DFT results

ordered Mg<sub>0.5</sub>Zn<sub>0.5</sub>Te [P3m1, trigonal]; DFT-PBEsol; lowest optical phonon at the zone centre (negative if imaginary) 36.59 cm⁻¹; mean linear thermal expansion coefficient at 300 K 5.807 10⁻⁶/K; thermal expansion coefficient across the c axis at 300 K 7.780 10⁻⁶/K; thermal expansion coefficient along the c axis at 300 K 1.860 10⁻⁶/K; mean Grüneisen parameter at 300 K 0.566; heat capacity at constant pressure at 300 K 47.64 J/(mol K)
Na1 O2 Tl1 [R-3m, rhombohedral]; PET-OMAD-S (machine-learned potential); lowest optical phonon at the zone centre (negative if imaginary) 129.5 cm⁻¹; mean linear thermal expansion coefficient at 300 K 20.50 10⁻⁶/K; thermal expansion coefficient across the c axis at 300 K 14.37 10⁻⁶/K; thermal expansion coefficient along the c axis at 300 K 32.75 10⁻⁶/K; mean Grüneisen parameter at 300 K 1.708; heat capacity at constant pressure at 300 K 91.20 J/(mol K)
tetragonal strontium molybdate (SrMoO4); DFT-PBEsol; lowest optical phonon at the zone centre (negative if imaginary) 90.13 cm⁻¹; mean linear thermal expansion coefficient at 300 K 12.54 10⁻⁶/K; mean Grüneisen parameter at 300 K 1.218; heat capacity at constant pressure at 300 K 116.70 J/(mol K); entropy at 298.15 K 136.08 J/(mol K); vs experiment: linear thermal expansion coefficient 11.5 10⁻⁶/K (powder, 298 to 1273 K, high-temperature X-ray diffraction), Grüneisen parameter 1.034 (Hill average from single-crystal elastic constants, ultrasonic pulse), heat capacity 117.1 J/(mol K) (298 K), standard entropy 128.9 J/(mol K) (tetragonal, 298 K)
rhombohedral Al4C3 [R-3m], at 15 GPa; DFT-PBEsol; lowest optical phonon at the zone centre (negative if imaginary) 164.9 cm⁻¹; mean linear thermal expansion coefficient at 300 K 3.757 10⁻⁶/K; thermal expansion coefficient across the c axis at 300 K 3.291 10⁻⁶/K; thermal expansion coefficient along the c axis at 300 K 4.689 10⁻⁶/K; mean Grüneisen parameter at 300 K 1.027; heat capacity at constant pressure at 300 K 109.13 J/(mol K); vs experiment: Al4C3 (R-3m) at ambient pressure: heat capacity 116.8 J/(mol K) (298 K)
Li2 Mg1 Tl1 [Fm-3m, cubic]; DFT (LDA); lowest optical phonon at the zone centre (negative if imaginary) 138.1 cm⁻¹; mean linear thermal expansion coefficient at 300 K 33.80 10⁻⁶/K; mean Grüneisen parameter at 300 K 1.654; heat capacity at constant pressure at 300 K 94.64 J/(mol K); entropy at 298.15 K 128.16 J/(mol K)
Ga1 In2 P3 [P3m1, trigonal]; DFT-PBEsol; lowest optical phonon at the zone centre (negative if imaginary) 46.74 cm⁻¹; mean linear thermal expansion coefficient at 300 K 4.498 10⁻⁶/K; thermal expansion coefficient across the c axis at 300 K 4.706 10⁻⁶/K; thermal expansion coefficient along the c axis at 300 K 4.080 10⁻⁶/K; mean Grüneisen parameter at 300 K 0.604; heat capacity at constant pressure at 300 K 134.76 J/(mol K)
MgCdSe2 [R3m]; DFT-PBEsol; lowest optical phonon at the zone centre (negative if imaginary) 42.39 cm⁻¹; mean linear thermal expansion coefficient at 300 K 4.476 10⁻⁶/K; mean Grüneisen parameter at 300 K 0.464; heat capacity at constant pressure at 300 K 94.36 J/(mol K); entropy at 298.15 K 151.28 J/(mol K)
ordered Si<sub>0.5</sub>Ge<sub>0.5</sub> [P3m1, trigonal]; DFT-PBEsol; lowest optical phonon at the zone centre (negative if imaginary) 69.42 cm⁻¹; mean linear thermal expansion coefficient at 300 K 4.004 10⁻⁶/K; thermal expansion coefficient across the c axis at 300 K 3.877 10⁻⁶/K; thermal expansion coefficient along the c axis at 300 K 4.257 10⁻⁶/K; mean Grüneisen parameter at 300 K 0.578; heat capacity at constant pressure at 300 K 21.59 J/(mol K)
Ca1 Ni2 Si2 [I4/mmm, tetragonal]; PET-OMAD-S (machine-learned potential); lowest optical phonon at the zone centre (negative if imaginary) 135.7 cm⁻¹; mean linear thermal expansion coefficient at 300 K 13.27 10⁻⁶/K; mean Grüneisen parameter at 300 K 1.729; heat capacity at constant pressure at 300 K 113.45 J/(mol K); entropy at 298.15 K 131.80 J/(mol K)
iron pyrite (FeS<sub>2</sub>); DFT-PBEsol; lowest optical phonon at the zone centre (negative if imaginary) 222.2 cm⁻¹; mean linear thermal expansion coefficient at 300 K 7.211 10⁻⁶/K; mean Grüneisen parameter at 300 K 1.498; heat capacity at constant pressure at 300 K 60.78 J/(mol K); entropy at 298.15 K 49.74 J/(mol K); vs experiment: linear thermal expansion coefficient 9.08 10⁻⁶/K (pyrite, 313 K), Grüneisen parameter 1.5 (at normal volume (V/V0 = 1)), heat capacity 62.17 J/(mol K) (298 K), standard entropy 52.9 J/(mol K) (pyrite, 298 K)
Cu1 Ge1 Li2 [F-43m, cubic]; PET-OMAD-S (machine-learned potential); lowest optical phonon at the zone centre (negative if imaginary) 159.3 cm⁻¹; mean linear thermal expansion coefficient at 300 K 22.60 10⁻⁶/K; mean Grüneisen parameter at 300 K 1.547; heat capacity at constant pressure at 300 K 89.68 J/(mol K); entropy at 298.15 K 105.40 J/(mol K)
hcp scandium (Sc); DFT-PBEsol; lowest optical phonon at the zone centre (negative if imaginary) 135.7 cm⁻¹; mean linear thermal expansion coefficient at 300 K 8.972 10⁻⁶/K; mean Grüneisen parameter at 300 K 0.883; heat capacity at constant pressure at 300 K 25.10 J/(mol K); entropy at 298.15 K 34.01 J/(mol K); vs experiment: linear thermal expansion coefficient 10.2 10⁻⁶/K (hexagonal), Grüneisen parameter 1.16 (hcp (α), 298 K), heat capacity 25.52 J/(mol K) (hexagonal), standard entropy 34.6 J/(mol K) (298.15 K, evaluated compilation)
C40 tantalum disilicide (TaSi2); DFT-PBEsol; lowest optical phonon at the zone centre (negative if imaginary) 108.7 cm⁻¹; mean linear thermal expansion coefficient at 300 K 6.841 10⁻⁶/K; mean Grüneisen parameter at 300 K 1.586; heat capacity at constant pressure at 300 K 66.39 J/(mol K); entropy at 298.15 K 70.14 J/(mol K); vs experiment: linear thermal expansion coefficient 8.8 10⁻⁶/K (298 K), heat capacity 65.34 J/(mol K) (298.15 K), standard entropy 75.3 J/(mol K) (hexagonal, 298 K)
wurtzite ZnS [P63mc], at 7.5 GPa; PET-OMAD-S (machine-learned potential); lowest optical phonon at the zone centre (negative if imaginary) 59.77 cm⁻¹; mean linear thermal expansion coefficient at 300 K 3.160 10⁻⁶/K; thermal expansion coefficient across the c axis at 300 K 1.008 10⁻⁶/K; thermal expansion coefficient along the c axis at 300 K 7.466 10⁻⁶/K; mean Grüneisen parameter at 300 K 0.503; heat capacity at constant pressure at 300 K 43.88 J/(mol K); vs experiment: ZnS (phase not stated) at ambient pressure: Grüneisen parameter 0.75 (high-temperature value, thermal expansion), heat capacity 11 cal/(mol K); ZnS (wurtzite 2H, P63mc) at ambient pressure: linear thermal expansion coefficient 6.2 10⁻⁶/K (298 K, average coefficient)
Cu1 Ir1 [P-6m2, hexagonal]; PET-OMAD-S (machine-learned potential); lowest optical phonon at the zone centre (negative if imaginary) 115.1 cm⁻¹; mean linear thermal expansion coefficient at 300 K 9.924 10⁻⁶/K; thermal expansion coefficient across the c axis at 300 K 7.974 10⁻⁶/K; thermal expansion coefficient along the c axis at 300 K 13.82 10⁻⁶/K; mean Grüneisen parameter at 300 K 2.422; heat capacity at constant pressure at 300 K 48.68 J/(mol K)
α-molybdenum diboride (MoB2) [P6/mmm, hexagonal], 10 GPa; DFT-PBEsol; lowest optical phonon at the zone centre (negative if imaginary) 317.4 cm⁻¹; mean linear thermal expansion coefficient at 300 K 9.359 10⁻⁶/K; mean Grüneisen parameter at 300 K 3.057; heat capacity at constant pressure at 300 K 51.18 J/(mol K); entropy at 298.15 K 51.72 J/(mol K); vs experiment: MoB2 (AlB2 type, P6/mmm) at ambient pressure: linear thermal expansion coefficient 7.7 10⁻⁶/K
N2 Si1 Ti1 [R-3m, rhombohedral]; DFT-PBEsol; lowest optical phonon at the zone centre (negative if imaginary) 277.3 cm⁻¹; mean linear thermal expansion coefficient at 300 K 6.049 10⁻⁶/K; thermal expansion coefficient across the c axis at 300 K 6.784 10⁻⁶/K; thermal expansion coefficient along the c axis at 300 K 4.579 10⁻⁶/K; mean Grüneisen parameter at 300 K 1.610; heat capacity at constant pressure at 300 K 66.60 J/(mol K)
C2 Ta1 Ti1 [P4/mmm, tetragonal]; DFT-PBEsol; lowest optical phonon at the zone centre (negative if imaginary) 240.6 cm⁻¹; mean linear thermal expansion coefficient at 300 K 5.256 10⁻⁶/K; thermal expansion coefficient across the c axis at 300 K 5.306 10⁻⁶/K; thermal expansion coefficient along the c axis at 300 K 5.155 10⁻⁶/K; mean Grüneisen parameter at 300 K 1.721; heat capacity at constant pressure at 300 K 72.04 J/(mol K)
Al2 Ni1 Ru1 [Fm-3m, cubic]; DFT-PBEsol; lowest optical phonon at the zone centre (negative if imaginary) 209.0 cm⁻¹; mean linear thermal expansion coefficient at 300 K 9.071 10⁻⁶/K; mean Grüneisen parameter at 300 K 1.798; heat capacity at constant pressure at 300 K 90.28 J/(mol K); entropy at 298.15 K 96.92 J/(mol K)
Li2RhAl [F-43m]; DFT-PBEsol; lowest optical phonon at the zone centre (negative if imaginary) 234.4 cm⁻¹; mean linear thermal expansion coefficient at 300 K 13.45 10⁻⁶/K; mean Grüneisen parameter at 300 K 1.319; heat capacity at constant pressure at 300 K 85.92 J/(mol K); entropy at 298.15 K 91.84 J/(mol K)
Li3Au [Fm-3m]; DFT-PBEsol; lowest optical phonon at the zone centre (negative if imaginary) 176.7 cm⁻¹; mean linear thermal expansion coefficient at 300 K 33.97 10⁻⁶/K; mean Grüneisen parameter at 300 K 1.561; heat capacity at constant pressure at 300 K 92.60 J/(mol K); entropy at 298.15 K 120.84 J/(mol K)
CdS [P63/mmc]; DFT-PBEsol; lowest optical phonon at the zone centre (negative if imaginary) 58.94 cm⁻¹; mean linear thermal expansion coefficient at 300 K 17.81 10⁻⁶/K; thermal expansion coefficient across the c axis at 300 K 15.92 10⁻⁶/K; thermal expansion coefficient along the c axis at 300 K 21.60 10⁻⁶/K; mean Grüneisen parameter at 300 K 2.244; heat capacity at constant pressure at 300 K 49.26 J/(mol K); vs experiment: CdS (P63mc): linear thermal expansion coefficient 4 10⁻⁶/K (in the basal plane, 298 K), linear thermal expansion coefficient 4 10⁻⁶/K (along c, 293 K), Grüneisen parameter 0.61 (298 K), heat capacity 48.68 J/(mol K) (298.15 K); CdS (wurtzite, P63mc): linear thermal expansion coefficient 4 10⁻⁶/K
ordered Ge<sub>0.5</sub>Sn<sub>0.5</sub>S<sub>0.5</sub>Se<sub>0.5</sub> [R3m, rhombohedral]; PET-OMAD-S (machine-learned potential); lowest optical phonon at the zone centre (negative if imaginary) 68.93 cm⁻¹; mean linear thermal expansion coefficient at 300 K 20.33 10⁻⁶/K; mean Grüneisen parameter at 300 K 1.529; heat capacity at constant pressure at 300 K 49.70 J/(mol K); entropy at 298.15 K 82.60 J/(mol K)
akimotoite (magnesium metasilicate) (MgSiO3) [R-3, rhombohedral]; DFT-PBEsol; lowest optical phonon at the zone centre (negative if imaginary) 282.5 cm⁻¹; mean linear thermal expansion coefficient at 300 K 6.562 10⁻⁶/K; thermal expansion coefficient across the c axis at 300 K 5.618 10⁻⁶/K; thermal expansion coefficient along the c axis at 300 K 8.449 10⁻⁶/K; mean Grüneisen parameter at 300 K 1.308; heat capacity at constant pressure at 300 K 80.50 J/(mol K); vs experiment: linear thermal expansion coefficient 8.13 10⁻⁶/K (298 to 876 K, X-ray cell volumes), linear thermal expansion coefficient 10 10⁻⁶/K (ilmenite, along c, 298 to 876 K), heat capacity 78 J/(mol K) (ilmenite, 300 K); MgSiO3 (Pbca): Grüneisen parameter 1.05 (single crystal, 295 K)